- Cu3Sc2Y3 in Immm: r2SCAN meta-GGA width of hyperbolic range 0.00 eV, mean interband ε2 from 800 to 2500 nm 37
- TlK3Br4 in I4/mmm: r²SCAN shifted to the HSE06 gap with spin–orbit coupling onset of direct absorption at 1 per μm 3.39 eV, computed onset above band gap 0.00 eV, onset of direct absorption at 10 per μm 4.20 eV, direct absorption at 589 nm 0.00 per μm, efficiency of an ideal solar cell 0.5 μm thick by direct absorption 1.8 %
- Al2BeSiN4 in I-4: r2SCAN meta-GGA bulk modulus 222 GPa
- Ni3PtCo2(010) surface in Amm2, 3.9 Å film: GGA-PBEsol mean distance to the nearest neighbour 2.337 Å, distance between the film's outermost nuclei 2.803 Å, shortest distance between two atoms 2.216 Å
- CuZnCa2Ba2 in Amm2: PET-OMat-S (machine-learned potential) (remark: without LO-TO splitting) highest zone-center phonon 168 cm⁻¹
- cubic YOF in F-43m: optB88-vdW (remark: without LO-TO splitting) highest zone-center phonon 422 cm⁻¹
- GaCoHf(11-20) surface in P-62m, top layer Ga, then 2 Hf: r2SCAN meta-GGA work function 4.1 eV
- GaLiCs2Cl6 in P-3m1: r²SCAN+rVV10 energy above hull 0.0 meV/atom, cohesive energy 3.41 eV/atom, density 3.49 g/cm³
- zinc-blende BP in F-43m, electrons: r²SCAN with spin–orbit coupling Seebeck coefficient at 300 K (doping 1e+18 per cm³) -532 μV/K, Seebeck coefficient at 300 K (doping 1e+19 per cm³) -336 μV/K, Seebeck coefficient at 300 K (doping 1e+20 per cm³) -154 μV/K, Seebeck coefficient at 300 K (doping 1e+21 per cm³) -39 μV/K
- AsP in P63mc, orbitals: As P: r²SCAN+D4 computed excess of a free layer's least direct gap over its band gap 0.25 eV, depth of a free layer's highest filled level below the vacuum's 6.11 eV, step in the vacuum level across a free layer 0.48 eV, computed excess of a free layer's band gap over the crystal's 2.18 eV, net moment of a free layer 0 μB per nm²
- Al3As2Sb in Imm2: revTPSS electron effective mass 0.31 electron masses
- Cu3Rh in Pmmm: GGA-PBEsol lowest optical phonon at the zone centre (negative if imaginary) 116.9 cm⁻¹, electron-phonon coupling constant λ 0.326, electrons' mean free path at 300 K 7.954 nm
- Fe8WHf3 in R3m: r2SCAN meta-GGA nearest neighbours (Fe–Fe) 2.44 Å, nearest neighbours (Hf–Fe) 2.83 Å, nearest neighbours (W–Fe) 2.84 Å
- AuTlBr4 in C2/m, -1.5% biaxial strain in the (010) plane: HSE06 hybrid DFT computed smallest direct gap 1.581 eV
- CdS in R3m, at 1.5 GPa: r2SCAN meta-GGA volume 25 Å³ per atom; vs expt.: CdS (F-43m) at ambient pressure: volume = 24.81 Å³/atom (diffraction)
- BaCu6Ge2 in P4/mmm: r2SCAN meta-GGA mean Bader charge (Ba) 1.30 e, mean Bader charge (Cu) -0.04 e, mean Bader charge (Ge) -0.53 e
- Chevrel-phase Mo3Te4, at 600 K: r2SCAN meta-GGA frequency below which heat is carried (50%) 23 cm-1, frequency below which heat is carried (90%) 46 cm-1
- Fe8Nb3Ti in R3m: r2SCAN meta-GGA mean Bader basin volume (Ti) 10.6 Å³, mean Bader basin volume (Nb) 15.2 Å³, mean Bader basin volume (Fe) 13.3 Å³
- LaBePuN3 in P-1: r2SCAN meta-GGA effective density of valence states at 300 K 6.4e+20 per cm³, distance to the next valence band of its spin 0.00 eV, distance to the valence top of the other spin 0.86 eV
- MnWSc in Imma: r2SCAN meta-GGA magnetic moment 0.0 μB per atom
- Mg7SCl12 in R-3: r2SCAN meta-GGA nearest neighbours (Mg–Cl) 2.47 Å, nearest neighbours (Mg–S) 2.61 Å
- Fe (110)/graphite-type C (0001) interface: r²SCAN+rVV10 spacing 2.10 Å
- Cu3Y5(101) surface in P4/mmm, top layer Cu, then Cu and Cu: r2SCAN meta-GGA work function 4.0 eV
- CrRbSe2 in R-3m, spins up-up-down-down: optPBE-vdW magnetic moment 0.0 μB per atom